Computed values

| compound | space group | case | measured | method | remark | result |
|---|---|---|---|---|---|---|
| TiPd8Sb2 | C2/m | - | - | DFT (r2SCAN) | - | zz component of the Ti electric-field-gradient tensor in its principal axis system -2.02 ×10²¹ V/m²; (V_xx − V_yy)/V_zz at the Ti site 0.47; size of the Ti NMR quadrupolar coupling C_Q 12.1 MHz; position of the highest-frequency peak in the titanium NQR spectrum 2.53 MHz; zz component of the Sb electric-field-gradient tensor in its principal axis system -7.32 ×10²¹ V/m²; (V_xx − V_yy)/V_zz at the Sb site 0.48 |
| RbLaSTe | R3m | - | - | DFT (r2SCAN) | - | mean atomic volume 36 Å³/atom |
| TlGeSbCl6 | P312 | - | - | vdW-DF2 | doubtful: it relaxed to a cell whose proportions differ from the given one's by over 8% | wavenumber of the lowest-lying optical phonon at the Brillouin zone centre (negative if imaginary) -28.56 1/cm |
| V5SiB2 | I4/mcm | - | - | DFT (r2SCAN) | - | vanadium 3d occupation number per atom 3.9; normalized first moment of the occupied V 3d projected density of states about E_F -1.77 eV; silicon 3p occupation number per atom 3.1; normalized first moment of the occupied Si 3p projected density of states about E_F -3.30 eV; boron 2p occupation number per atom 2.7; normalized first moment of the occupied B 2p projected density of states about E_F -3.41 eV |
| K2Hg2F7 | Cmmm | - | - | DFT (r2SCAN) | - | magnitude of the spin contribution to the mercury magnetic moment in the presence of SOC 0.14 μ_B; total m_s (with SOC) 0.87 μB per formula unit |
| AgIn5Se8 | P-42m | - | - | the study of doping limits (r²SCAN+rVV10, against HSE06's band edges) | - | n-type doping limit (E_CBM − E_F) -0.12 eV; VBM-referenced Fermi energy at the hole-doping limit 0.48 eV |
| ZrSiO4 | I4_1/amd | interstitial hydrogen adjacent to zirconium-site lanthanum | - | PBE0 | - | pair binding energy (La(Zr)⁺ + H(i)⁺ → (La(Zr)–H(i))²⁺, positive means attraction) 0.21 eV; pair binding energy (La(Zr)⁻ + H(i)⁺ → (La(Zr)–H(i))⁰, positive means attraction) 0.48 eV; pair binding energy (La(Zr)⁻ + H(i)⁻ → (La(Zr)–H(i))²⁻, positive means attraction) -0.03 eV |
| ilmenite-type CaSnO3 | - | - | CaSnO3 (perovskite type, Pnma): density = 5.572 g/cm³ (X-ray cell volume) | DFT (r2SCAN) | - | density 5.14 g/cm^3; decomposition energy (negative if stable) 13 meV/atom; cohesive energy E_c 5.26 eV atom⁻¹ |
| YF3 | P6_3/m | - | YF3 (Pnma): cohesive energy = 6.14 eV per atom (heats of formation); YF3 (orthorhombic YF3 type, Pnma): density = 5.069 g/cm³ (X-ray density, X-ray diffraction) | DFT (r2SCAN) | - | E_hull 18 meV/atom; cohesive energy E_c 6.16 eV atom⁻¹; density 4.54 g/cm^3 |
| USbS4 | C2/m | - | - | r²SCAN+rVV10 | - | electron effective mass 8.60 m0 |
| Nb4Co2C | Fd-3m | - | - | DFT (r2SCAN) | - | zz component of the Co electric-field-gradient tensor in its principal axis system 1.68 ×10²¹ V/m²; (V_xx − V_yy)/V_zz at the Co site 0.00; size of the Co NMR quadrupolar coupling C_Q 17.1 MHz; position of the highest-frequency peak in the cobalt NQR spectrum 3.66 MHz; zz component of the C electric-field-gradient tensor in its principal axis system -0.04 ×10²¹ V/m²; (V_xx − V_yy)/V_zz at the C site 0.00 |
| NbOF3 | Cmcm | - | - | r²SCAN+rVV10 shifted to the HSE06 gap | - | direct absorption onset at α = 1 μm⁻¹ 4.04 eV; theoretical absorption threshold measured from the band-gap energy 0.00 eV; linear absorption coefficient (direct transitions, 589 nm) 0.00 per μm; theoretical maximum power conversion efficiency of a 0.5 μm thick solar cell from direct absorption 0.0 % |
| Ba4TiN4 | P-1 | Si on N's site, site 2i at 0.08 0.64 0.14, in equilibrium with the phases into which the crystal would decompose | - | r²SCAN with HSE06 band edges | - | formation energy at the VBM for charge state +2 3.81 eV; formation energy at the VBM for charge state +1 4.52 eV; formation energy at the VBM for charge state 0 5.37 eV; formation energy at the VBM for charge state -1 6.21 eV |
| SrCaN2 | C2/m | - | - | DFT (r2SCAN) | - | root-mean-square displacement of Sr along one axis at 0 K 0.041 Å; root-mean-square displacement of Ca along one axis at 0 K 0.048 Å; root-mean-square displacement of N along one axis at 0 K 0.065 Å |
| Ca4O3S | I-42m | external pressure of 12 GPa | - | HSE06+BSE | - | ground-state direct-exciton binding energy 0.568 eV; E_X (lowest bright state) 4.748 eV; 589 nm refractive index with excitonic contributions included 2.097 |
| In0.1875Al0.8125As0.375Sb0.625/GaSb heterojunction, strained to GaSb (001) | - | - | - | HSE06 + SOC | - | valence band offset (In0.1875Al0.8125As0.375Sb0.625 relative to GaSb) -0.527 eV; theoretical band gap E_g of In0.1875Al0.8125As0.375Sb0.625 1.430 eV; theoretical band gap E_g of GaSb 0.589 eV |
| Zn5In2S8 | I-4m2 | Au substituting for Zn (site 2 of 2), 1 in 10 | - | DFT (r2SCAN) | - | a-axis lattice constant 7.675 Å; unit-cell edge length c 11.04 Å; mean dopant–neighbour distance over the 4 closest atoms 2.531 Å; atomic volume change ΔΩ/Ω_0 0.271 % |
| SiC | P3m1 | biaxial ε_∥ = +3%, (11-20) plane | - | GFN1-xTB (tight binding) | - | wavenumber of the lowest-lying optical phonon at the Brillouin zone centre (negative if imaginary) 145.0 1/cm |
| CrSnO2 | P6_3/mmc | - | - | r²SCAN+rVV10 | - | spin polarization ratio near the Fermi energy 9.01 %; largest atomic spin magnetic moment 2.627 μ_B |
| Ca2MgAl3 | R-3m | - | - | DFT (r2SCAN) | - | reflectivity (450 nm) 59 %; reflectivity (550 nm) 57 %; reflectivity (633 nm) 64 %; reflectivity (650 nm) 64 % |
| Se | P41 | - | Se (P21/c): volume = 29.81 Å³/atom (299 K, diffraction) | r²SCAN+rVV10 | - | mean atomic volume 29 Å³/atom |
| Li4FeH6 | Im-3m | - | - | DFT (r2SCAN) | - | DOS effective mass m_d* of the conduction band 2.0 m0; effective density of states for electrons at room temperature 7.1e+19 cm^-3; energy separation between the two lowest conduction bands 0.00 eV; hole mass 14 m0; valence band DOS mass 20 m0; valence-band effective DOS at room temperature 2.3e+21 cm^-3 |
| Sn3As | Pmm2 | 119Sn Mössbauer effect | - | r²SCAN+rVV10 | - | average Mössbauer isomer shift (IS) referenced to CaSnO3 or SnO2 2.42 mm/s |
| Co2Ge3Se3 | R-3 | - | - | DFT (r2SCAN) | - | elastic stiffness constant C15 0.9 GPa |